Simulation summary

Calculations on the gadolinium scandium antimonide GdScSb in No. 129 with PBEsol+SOC yield a net moment of 2.32 μB/atom.
With a model fitted to full electron-phonon transport (PBEsol, on bands fitted to HSE06's, with spin-orbit coupling), we obtain for AgI in F-43m (carriers: holes) a best power factor with holes, as a mean over directions, by a model fitted to full matrix elements of 12 μW/(cm K²).
Calculations on glassy B32Ta23Ti30W15 with r2SCAN (remark: a learned potential made the glass; this method failed its lab check) yield a total thermal conductivity (100 K) of 1.59 W/(m K), a total thermal conductivity (150 K) of 2.28 W/(m K), a total thermal conductivity (200 K) of 2.95 W/(m K), a total thermal conductivity (250 K) of 3.61 W/(m K), a total thermal conductivity (400 K) of 5.58 W/(m K) and a total thermal conductivity (500 K) of 6.91 W/(m K).
With r²SCAN+U, we obtain for the magnesium manganese fluoride MgMn2F6 in No. 148 an energy above hull of 99 meV/atom and a density of 3.05 g/cm³.
Calculations on Hf4TiAl3 in Fmmm (+3% biaxial strain in the (001) plane) with r2SCAN yield a lattice constant a of 6.341 Å, a lattice constant b of 8.167 Å, a lattice constant c of 12.00 Å, a density of 9.009 g/cm³, a mean distance to the nearest neighbour of 2.969 Å and a shortest distance from Ti to its first shell of neighbours of 2.959 Å.
With r2SCAN, we obtain for intermetallic La6Mg5Al in No. 65 a shear modulus of 21.5 GPa, a Young's modulus of 53.8 GPa, a Poisson ratio of 0.25, a density of 4.42 g/cm³, a hydrostatic bulk modulus of 36.0 GPa and a universal anisotropy index of 2.7.
With r²SCAN+rVV10, we obtain for the bismuth manganese telluride Bi4MnTe7 in No. 12 a hole mass (along b) of 0.86 m_e, a hole mass (at 6° from the normal to the bc plane) of 1.1 m_e and a hole mass (at 6° from c) of 1.5 m_e.
Calculations on the copper nickel oxide Cu2NiO3 in No. 59 with r²SCAN+U yield a rms displacement along one axis at 0 K (Cu) of 0.041 Å, a rms displacement along one axis at 0 K (Ni) of 0.039 Å and a rms displacement along one axis at 0 K (O) of 0.055 Å.
With r2SCAN, we obtain for intermetallic MgHg3RhNi in No. 12 (at p = 12 GPa) a longest distance from Ni to its first shell of neighbours of 2.846 Å and a change in volume of -9.630 %.
With r2SCAN, we obtain for SnB2O3H2 in No. 157 (remark: doubtful: it includes the strain energy of another functional's geometry) an energy of formation of -1.48 eV/atom.
Calculations on Cu_Zn in intermetallic ZrAgZn2 in No. 123 (1/16 substitution) with PBEsol yield a substitution energy of 0.40 eV.
Calculations on the tantalum rhodium boride TaRh3B in No. 221 with PBEsol yield a calculated band gap of 0.00 eV.
With HSE06+D3, we obtain for ZnBePo2 in No. 122 a volume of 26.7 Å³/atom.
With MACE-MPA-0+D3(BJ) (machine-learned potential), we obtain for TiGeN2O in No. 9 a lowest optical phonon at the zone centre (negative if imaginary) of 118.6 cm⁻¹.
Calculations on Wadsley–Roth Nb9O25P in No. 82 with r2SCAN (remark: has imaginary modes) yield a most imaginary phonon frequency of -149 cm-1, a highest phonon frequency of 1114 cm-1 and a highest longitudinal phonon frequency at gamma of 1111 cm-1.
Calculations on the potassium indium fluoride KIn2F7 in No. 71 with r2SCAN yield a distance to the next valence band of 0.00 eV.
Calculations on perovskite CoTlF3 with r²SCAN+U and HSE06 yield a highest polar longitudinal frequency of 446 cm-1.
Calculations on bismuth oxyfluoride (BiOF) in No. 166 with r2SCAN (remark: doubtful) yield a hole mass (harmonic mean over directions) of 1.623 m_e.
With r2SCAN, we obtain for intermetallic Hf2Nb2Zn in No. 139 a states at the Fermi level per eV per atom of its element (Hf 5d) of 1.09, a states at the Fermi level per eV per atom of its element (Nb 4d) of 0.98 and a states at the Fermi level per eV per atom of its element (Zn 3d) of 0.023.
With HSE06, we obtain for the thallium calcium bismuth chloride TlCaBiCl6 in No. 163 a calculated least direct gap of 4.44 eV, a calculated band gap with spin-orbit coupling of 3.21 eV and a calculated least direct gap with spin-orbit coupling of 3.21 eV.
With PBEsol+DMFT, we obtain for the tungsten nickel silicide WNi2Si2 in No. 139 a largest lasting moment of a d shell in the paramagnet of 0.010 μB, a largest instantaneous moment of a d shell of 0.930 μB and a mass enhancement of the quasiparticles of 1.057.
Calculations on chromium sulfide chloride (CrSCl) in No. 59 (biaxial ε_∥ = -0.5%, (001) plane) with HSE06 yield a largest spin moment on one atom of 2.824 μB.
Calculations on CuLaPI in No. 166 with r²SCAN+rVV10 shifted to the HSE06 gap yield a calculated onset above band gap of 0.38 eV, an onset of direct absorption at 10 per μm of 2.19 eV, a direct absorption at 589 nm of 4.8 per μm and an efficiency of an ideal solar cell 0.5 μm thick by direct absorption of 19.9 %.
Calculations on intermetallic Ca2Pd3Al5 in No. 72 with r2SCAN yield a permittivity at 633 nm (ε1) of -10 and a permittivity at 633 nm (ε2) of 14.
With r²SCAN+rVV10, we obtain for (C4H10O2N)Cl·H2O in P1 an elastic constant (C44) of 6.8 GPa, an elastic constant (C55) of 11.9 GPa, an elastic constant (C66) of 6.5 GPa, an elastic constant (C14) of -1.5 GPa, an elastic constant (C15) of -0.3 GPa and an elastic constant (C16) of -3.7 GPa.
With SevenNet-0 (machine-learned potential), we obtain for Fe3Al in Fm-3m (+2% biaxial strain in the (001) plane) a lowest optical phonon at the zone centre (negative if imaginary) of 146.8 cm⁻¹.
With r²SCAN+rVV10, we obtain for Im-3m Na(110) on P4/mmm MnPt(001), fit 3 a work of separation of 1.90 J/m², a shortest distance across of 2.84 Å and a contact potential of -2.18 eV.
Calculations on AuCu3-type Ga3Sc with PBEsol yield a volume of 16.6 Å³/atom. Experimentally, Ga3Sc (Pm-3m) has a volume of 17.17 Å³/atom (diffraction).
With Boltzmann equation in r²SCAN, we obtain for ZnInAlTe4 in I-4 (temperature: 300) a mean lattice thermal conductivity at 300 K by the Boltzmann equation in r2SCAN of 4.46 W/(m K), a lattice thermal conductivity in r2SCAN at 300 K in the worst direction of 4.05 W/(m K), a ratio of the lattice thermal conductivity in r2SCAN at 300 K in the best direction to that in the worst of 1.15, a mean width of the phonons, as a share of their frequency, in r2SCAN at 300 K of 0.9 % and a share of the lattice thermal conductivity that is tunnelling between modes at 300 K by the Boltzmann equation in r2SCAN of 0.93 %.
With r²SCAN with HSE06 band edges, we obtain for S_P in AlGeP in No. 156 (Wyckoff position 1b at (1/3, 2/3, 0.08)) (remark: further charges may be stable) a transition level above valence band (+1/0) of 1.25 eV and a transition level below conduction band (+1/0) of 0.04 eV.
With r²SCAN+rVV10, we obtain for Pm-3m CuAu3(110) on F-43m ZnSe(110) a shortest distance across of 2.32 Å and an interface dipole of -0.171 eV.
With r2SCAN, we obtain for the 193Ir Mössbauer spectrum of VMnIrZn in F-43m an isomer shift against Ir metal (Ir) of 0.97 mm/s and a quadrupole splitting (Ir) of 0.00 mm/s.